First-principles data

With r2SCAN meta-GGA, we obtain for matlockite-type BaClF (P4/nmm) (at 300 K) a lattice thermal conductivity of 2.9 W/(m K), an isotopically pure lattice thermal conductivity of 2.9 W/(m K), a lattice thermal conductivity in 100 nm grains of 2.3 W/(m K), a lattice thermal diffusivity of 1.7 mm²/s, an isochoric heat capacity of 1.68 MJ/(m³ K) and a heat capacity weighted anharmonic linewidth percent of frequency of 2.5.
With r2SCAN meta-GGA, we obtain for Sr<sub>2</sub>LiAtO<sub>6</sub> (C2/m) an energy above hull of 0.0 meV/atom, a density of 6.07 g/cm³ and a formation energy with spin-orbit coupling of -1.771 eV/atom.
Calculations on Hf4CoSe8 (C2/m) with PBEsol+DMFT yield a largest lasting moment of a d shell in the paramagnet of 1.805 μB and a largest instantaneous moment of a d shell of 1.924 μB.
With r2SCAN meta-GGA, we obtain for the (010) facet of BiPd<sub>3</sub> (Pmma) (PdBi-terminated, with 2 Pd beneath and, on the other side, terminated by 2 Pd, with PdBi, pattern: 2 of 2 that end so beneath) a mean surface energy of 1.17 J/m² and a mean tensile surface stress averaged over directions of 1.8 N/m.
Calculations on Ru<sub>4</sub>TiSc<sub>3</sub> (P4/mmm) with r2SCAN meta-GGA yield a colour CIELAB (L*) of 74, a colour CIELAB (a*) of 0.00, a colour CIELAB (b*) of -1 and a colour CIELAB (C*) of 1.
With vdW-DF-cx, we obtain for ZrRb<sub>2</sub>Cl<sub>6</sub> (R-3) a lowest optical phonon at the zone centre (negative if imaginary) of 39.23 cm⁻¹.
With PET-OMat-S (machine-learned potential), we obtain for ZnAgPd<sub>2</sub> (P4/mmm) a formation energy of -0.4 eV per atom.
Calculations on antisite Sb on the Ga sublattice (Sb<sub>Ga</sub>) in Ga<sub>2</sub>SbP (I-42d) (in the growth that favours it most) with r²SCAN with HSE06 band edges (remark: further charges may be stable) yield a formation energy with Fermi level at valence band top (charge +2) of 0.79 eV, a formation energy with Fermi level at valence band top (charge +1) of 1.22 eV, a formation energy with Fermi level at valence band top (charge 0) of 2.00 eV, a formation energy with Fermi level at valence band top (charge -1) of 3.55 eV, a formation energy with Fermi level at valence band top (charge -2) of 5.11 eV and a formation energy with Fermi level at valence band top (charge -3) of 7.14 eV.
With r²SCAN shifted to the HSE06 gap, we obtain for Nb<sub>3</sub>AgO<sub>8</sub> (P2<sub>1</sub>/c) a refractive index at long wavelengths of 2.30, an electronic permittivity of 5.30, a refractive index at 589 nm of 2.40, a birefringence at long wavelengths of 0.117, a birefringence at 589 nm of 0.142 and a Abbe number of 16.
With r2SCAN meta-GGA, we obtain for Pd<sub>2</sub>CaAsP (I4/mmm) an electrons per atom (filled shells, P 3p) of 4.0 and a band centre from the Fermi level (filled shells, P 3p) of -3.74 eV.
With HSE06 hybrid DFT, we obtain for Sr2CuRhO6 (I4/m) a calculated gap of one spin of 3.27 eV.
With r²SCAN+U, we obtain for NiF<sub>2</sub> (Pbcn) an electron density of states mass of 7.2 m_e, an effective density of conduction states at 300 K of 4.9e+20 per cm³, a distance to the next conduction band of its spin of 0.00 eV, a hole mass of 5.8 m_e, a hole density of states mass of 12 m_e and an effective density of valence states at 300 K of 1e+21 per cm³.
With r2SCAN meta-GGA, we obtain for Ga<sub>3</sub>V<sub>2</sub>Nb (Cmmm) a resistivity times mean free path along worst axis of 22.1 ×10⁻¹⁶ Ω m².
Calculations on Ga<sub>3</sub>ZnCu (C2/m) with r2SCAN meta-GGA yield a colour CIELAB (L*) of 91, a colour CIELAB (a*) of 0.00, a colour CIELAB (b*) of -2 and a colour CIELAB (C*) of 2.
With PET-OMAD-S (machine-learned potential), we obtain for AuYCaGe (F-43m) a lowest optical phonon at the zone centre (negative if imaginary) of 68.33 cm⁻¹.
With r²SCAN+rVV10 shifted to the HSE06 gap, we obtain for C14H21NO3Si (P-1) an onset of direct absorption at 1 per μm of 3.44 eV, a calculated onset above band gap of 0.12 eV, an onset of direct absorption at 10 per μm of 3.72 eV, a direct absorption at 589 nm of 0.00 per μm and an efficiency of an ideal solar cell 0.5 μm thick by direct absorption of 1.5 %.
With r2SCAN meta-GGA, we obtain for MgF<sub>2</sub> (Pa-3) (at 600 K) a cubic forces at classical thermal displacements percent of harmonic of 23, a four phonon percent of heat carrying phonons scattering of 13 and a tunnelling percent of conductivity of 22.
Calculations on RbTaS2 (P63/mmc) with r2SCAN meta-GGA yield a calculated least direct gap of 1.19 eV.
With r²SCAN+U, we obtain for Mn<sub>3</sub>CrP<sub>4</sub>O<sub>16</sub> (Pm) an effective density of valence states at 300 K of 3.5e+20 per cm³, a distance to the next valence band of its spin of 0.13 eV and a distance to the valence top of the other spin of 0.02 eV.
Calculations on CdMg<sub>2</sub>S<sub>2</sub>Te (Cmc2<sub>1</sub>) with HSE06 hybrid DFT yield a calculated smallest direct gap of 3.151 eV.
Calculations on La5V2O12 (C2) with Boltzmann equation in r²SCAN+U (remark: without scattering by spins) yield a ratio of the lattice thermal conductivity in r2SCAN+U at 300 K in the best direction to that in the worst of 1.3, a lattice thermal conductivity in r2SCAN+U at 300 K in the worst direction of 1.99 W/(m K) and a mean lattice thermal conductivity at 300 K by the Boltzmann equation in r2SCAN+U of 2.34 W/(m K).
Calculations on Pa<sub>2</sub>BiAcO<sub>8</sub> (Pmmm) with r2SCAN meta-GGA yield a nearest neighbours (Pa–O) of 2.31 Å, a nearest neighbours (Bi–O) of 2.45 Å and a nearest neighbours (Ac–O) of 2.51 Å.
Calculations on SnAg<sub>2</sub>YS<sub>4</sub> (I-4m2) with r2SCAN meta-GGA yield a states at Fermi level with spin-orbit coupling of 0.24 per eV per atom.
Calculations on BiBO3 (P21/c) with HSE06, of the electrons alone, at long wavelengths yield a birefringence of 0.087 and a refractive index of 1.967.
Calculations on alpha-V<sub>2</sub>O<sub>5</sub> (Pmmn) with r²SCAN+rVV10 and r²SCAN yield an electron Frohlich coupling of 2.80, an electron polaron binding of 255 meV, a hole Frohlich coupling of 3.08 and a hole polaron binding of 290 meV.
With CHGNet 0.3.0 (machine-learned potential), we obtain for rock-salt MgTe (+0.5% uniaxial strain along [001]) a volume of 27 Å³ per atom. Measurements on unstrained MgTe (P63mc) find a volume of 33.00 Å³/atom (diffraction).
Calculations on a substitutional vanadium impurity at the Nb site (site 1 of 2) in Sn<sub>2</sub>MoNb<sub>5</sub> (P-4m2) (20% V) with r2SCAN meta-GGA yield a lattice constant a of 5.212 Å, a lattice constant c of 5.210 Å, a mean distance from the doped site to its 14 nearest neighbours of 3.028 Å and a change in volume per atom of -3.008 %.
Calculations on a thin (101)-oriented layer of InAg<sub>2</sub> (about 8 Å thick ({610} on the underlying cubic axes), with Sn for the outermost In) with BEEF-vdW yield a work function of 4.5 eV.
Calculations on TaFeZn<sub>2</sub>O<sub>6</sub> (P2<sub>1</sub>/m) with r²SCAN+U shifted to the HSE06 gap yield a refractive index at long wavelengths of 2.22, an electronic permittivity of 4.93, a refractive index at 589 nm of 2.30, a birefringence at long wavelengths of 0.055, a birefringence at 589 nm of 0.062 and a Abbe number of 20.
Calculations on a substitutional Al impurity at the Ti site (Al<sub>Ti</sub>) in layered perovskite TiSr<sub>2</sub>O<sub>4</sub> with r²SCAN with HSE06 band edges (remark: further charges may be stable) yield a zero phonon line (electron capture at charge 0) of 2.66 eV, a relaxation energy (electron capture at charge 0) of 0.92 eV, a mean phonon energy (electron capture at charge 0) of 56 meV, a lower bound on the Huang Rhys factor (electron capture at charge 0) of 16.4, a classical barrier to nonradiative capture (electron capture at charge 0) of 0.82 eV and an emission peak if radiative (electron capture at charge 0) of 1.74 eV.
With DD-PBE0, we obtain for HgMgCaF<sub>6</sub> (Imm2) a calculated smallest direct gap of 7.542 eV.
Calculations on Ba<sub>4</sub>O<sub>3</sub>F (Pm-3m) with r2SCAN meta-GGA yield a field gradient Vzz (O) of -0.89 ×10²¹ V/m², a field gradient's asymmetry (O) of 0.00, a quadrupole coupling size (O) of 0.548 MHz, a highest NQR line (O) of 0.164 MHz and a field gradient Vzz (F) of 0.00 ×10²¹ V/m².